We ran r2SCAN meta-GGA on Pd2PtAgAu4 in P4/mmm and found that its K0 is 166 GPa.
When Li3O in R-3c is calculated with r2SCAN meta-GGA, the K0 is 14 GPa.
When Y2AuSn in Amm2 is calculated with r2SCAN meta-GGA, the K0 is 78 GPa.
When HfB2 (P6/mmm) is measured, the bulk modulus is 282 GPa (powder, radial X-ray diffraction under pressure). We ran PET-OMat, Reuss's bound at 300 K, on a structure that the potential relaxed and DFT didn't on hexagonal HfB2 and found that its K0 is 228 GPa.